[r2SCAN] KBaNb₂O₆ [Fm3̄m], (100) face: surface formation energy = 1.08 J/m^2
[r2SCAN] Li₂Ag₃OsO₆ [C2/m]: m* of holes at 8° from the c-axis = 0.53 m_e, m_h at 8° to the (100) plane normal = 7.3 m_e, b-axis hole effective mass = 13 m_e
[r2SCAN] Gd2TiSnO7 [Fd-3m], random alloy: average Ti–O nearest-neighbor distance = 1.97 Å, average Sn–O nearest-neighbor distance = 2.05 Å
[r2SCAN] Ag2Al2SeS3 [C2]: √⟨u_a²⟩ of Ag at 298 K = 0.175 Å, root-mean-square displacement of silver atoms along b at 298 K = 0.173 Å, √⟨u_c²⟩ of Ag at 298 K = 0.156 Å, √⟨u_a²⟩ of Al at 298 K = 0.103 Å, root-mean-square displacement of aluminum atoms along b at 298 K = 0.104 Å, √⟨u_c²⟩ of Al at 298 K = 0.104 Å
[r2SCAN] amorphous Si₄N₂O₅, Sb substitutional on Si (Sb(Si)), avg. over sites (remark: the same calculation in HSE06 failed its lab check in oxides; a learned potential made the glass): donor level (0/+1) above E_v = 0.69 eV, acceptor ionization energy (-1/0) = 1.28 eV, transition level (-1/+1) above E_v = 0.99 eV
[r2SCAN] ZrPd₆Zn₅ [Cmmm]: reflectance trough wavelength = 500 nm, dip reflectance = 52 %
[PBEsol] FeNiAl₂ [P4/mmm], fixed FePdAl₂ cell: wavenumber of the lowest-lying optical phonon at the Brillouin zone centre (negative if imaginary) = 164.5 cm-1
[r2SCAN] CuSn [Cmcm]: (ρλ)_max (worst transport axis) = 11.6 ×10⁻¹⁶ Ω m²
[DD-RSH-CAM] Ge₄TeSe₃ [R3m], F substitutional on Te (F(Te)): donor ionization energy (0/+1) = 0.00 eV
[r2SCAN] Na₃Si₃N₅ [P1̄]: electron effective mass m_n* (density of states) = 0.43 m_e, effective density of states in the conduction band at 300 K = 7.1e+18 cm⁻³, gap to the next-higher conduction band = 1.59 eV, effective hole mass = 3.0 m_e, effective hole mass for density of states calculations = 4.9 m_e, hole effective density of states (Nv) at 300 K = 2.7e+20 cm⁻³
[r2SCAN] FeGa₄Al [I4/mcm], (101) face, outermost layer a half-occupied layer of Ga₂Al, subsurface Ga, Fe, Ga, Ga₂Al and Ga: site-projected magnetic moment of the outermost Fe atoms = 2.28 μ_B
[r2SCAN] Ba₂NF [R3̄m]: wavenumber of the lowest-lying optical phonon at the Brillouin zone centre (negative if imaginary) = 53.99 cm-1
[r2SCAN with HSE06 band edges] RbNa₂BO₃ [Pmmn], F substitutional on O (F(O)), 2b site (0.25, 0.75, 0.96): donor level (0/+1) above E_v = 4.00 eV, donor ionization energy (0/+1) = 0.85 eV, acceptor ionization energy (-1/0) = 4.56 eV, acceptor level (-1/0) below E_c = 0.29 eV
[r2SCAN] Fe5SiB2 [I4/mcm], at 600 K: percentage ratio of third-order to harmonic forces under classical thermal sampling = 19, % of heat-carrying phonon scattering from 4ph processes = 9, percentage contribution of tunneling to thermal conductivity = 5
[r2SCAN+D3(BJ)] reidite (zirconium silicate), In substitutional on Si (In(Si)), 1 out of 10 (remark: doubtful: it includes the strain energy of another functional's geometry): energy of substitution = 6.65 eV
[r2SCAN+D3(BJ)] C₂₆H₁₆O₂ [P2₁/c], (010) biaxial strain, ε = +1%: V/N = 9.7 Å3/atom [lab value: unstrained C26H16O2 (P21/c): volume 10.26 Å³/atom (296 K, diffraction)]
[HSE06] ilmenite-type lithium niobate, applied [11̄00]–[112̄0] shear of +3%: wavenumber of the lowest-lying optical phonon at the Brillouin zone centre (negative if imaginary) = 145.8 cm-1
[r2SCAN] Ta4W5Mo4 [C2/m]: 5d orbital population per Ta atom (occupied states) = 4.0, centroid of the occupied Ta 5d PDOS (E_F = 0) = -2.23 eV, 5d orbital population per W atom (occupied states) = 4.9, centroid of the occupied W 5d PDOS (E_F = 0) = -2.65 eV, 4d orbital population per Mo atom (occupied states) = 5.3, centroid of the occupied Mo 4d PDOS (E_F = 0) = -2.49 eV
[r2SCAN + spin-orbit coupling] cubic rubidium sulfide, p-type carriers: Seebeck coefficient at 600 K and a carrier concentration of 1e+18 cm⁻³ = 870 uV/K, Seebeck coefficient at 600 K and a carrier concentration of 1e+19 cm⁻³ = 671 uV/K, Seebeck coefficient at 600 K and a carrier concentration of 1e+20 cm⁻³ = 473 uV/K, Seebeck coefficient at 600 K and a carrier concentration of 1e+21 cm⁻³ = 274 uV/K
[r2SCAN] Sc₂Au₃ [I4/mmm]: real part of the relative permittivity at 633 nm = 6.3, absorptive part ε_2 of the complex permittivity for 633 nm light = 15
[r2SCAN] Hf₄TiN₅ [R3̄m], (101̄10) face: r²SCAN adsorption energy E_ads of molecularly adsorbed H₂O = -0.83 eV
[r2SCAN] CuZnSe₂ [P3m1]: reflectance trough wavelength = 630 nm, dip reflectance = 6 %
[r2SCAN + spin-orbit coupling] HgSnS [P2₁/m], free carriers (electrons) (remark: The undoped crystal's own electrons and holes change the coefficient by 10 μV/K or more up to 10²⁰ per cm³ at 300 K, up to 10²⁰ at 600 K and up to 10²⁰ at 900 K, and the second set's often at heavier doping and lower temperature too. Those values, of which some even have their sign reversed, hang on the overlap, and on giving electrons and holes the same relaxation time. r2SCAN can close a real gap. HSE06 gives these bands no gap): (PF/τ)_max (300 K) = 14 ×10¹⁰ W/(m K² s), (PF/τ)_max (600 K) = 44 ×10¹⁰ W/(m K² s), (PF/τ)_max (900 K) = 76 ×10¹⁰ W/(m K² s)
[GW (G₀W₀@r2SCAN)] Ca₅Se₄S [Immm]: calculated minimum direct band gap = 4.27 eV, quasiparticle residue at the top of the valence band = 0.79, Z factor at the conduction band edge = 0.81, calculated energy gap including spin-orbit interaction = 3.92 eV, calculated E_g^dir (with SOC) = 4.17 eV
[revTPSS] FeGe(OH)6 [P1]: μ_spin(Fe) = 3.42 μ_B
[r2SCAN and r2SCAN+rVV10] NaInTe₂ [I4/mcm]: electronic part of the relative permittivity (ε_el) = 8.19, ionic contribution to the dielectric constant = 10.8, refractive index (RI) = 2.86, birefringence δ = 0.488, sub-gap reflectivity R = 0.232, electronic polarizability = 20.8 Å³ per formula unit
[r2SCAN with HSE06 band edges] kyawthuite (bismuth antimonate) [C2/c], O interstitial (Oᵢ): transition level (-2/0) above E_v = 2.69 eV, transition level (-2/0) below E_c = 1.60 eV
[r2SCAN with HSE06 band edges] BeZnSi₂P₄ [I4̄], Ni substitutional on Zn (Ni(Zn)), at the defect's most favorable μ limit: formation energy at the VBM for charge state +2 = 0.83 eV, formation energy at the VBM for charge state +1 = 0.44 eV, formation energy at the VBM for charge state 0 = 0.80 eV, formation energy at the VBM for charge state -1 = 1.99 eV, formation energy at the VBM for charge state -2 = 3.90 eV
[r2SCAN] RuPdGa₂ [P4/mmm] (remark: metallic, and in good metals electrons carry most of the heat): bulk-to-shear modulus ratio = 2.54, longitudinal wave velocity = 5.29 km/s, v_t = 2.68 km/s, average speed of sound = 3.01 km/s, T_D = 372 K, minimum phonon thermal conductivity = 1.0 W/mK
[r2SCAN shifted to the HSE06 gap] Cs₂CeGe₃O₉ [P6₃/m]: refractive index for 589 nm light polarised normal to the c axis = 1.74, refractive index along the c axis at 589 nm = 1.79
[r2SCAN+rVV10] C10H12Cl2CuO6 [C2/c]: 2p orbital population per O atom (occupied states) = 4.7, VBM-referenced center of mass of the occupied O 2p partial DOS = -4.75 eV, 3p orbital population per Cl atom (occupied states) = 5.0, VBM-referenced center of mass of the occupied Cl 3p partial DOS = -3.76 eV
[r2SCAN] Mg₂CuN [Cmcm]: G = 46.1 GPa, Young's modulus of elasticity = 116 GPa, Poisson's ratio ν = 0.26, crystallographic density D_x = 3.89 g/cc, bulk modulus −V(∂P/∂V) = 75.2 GPa, A^U = 0.63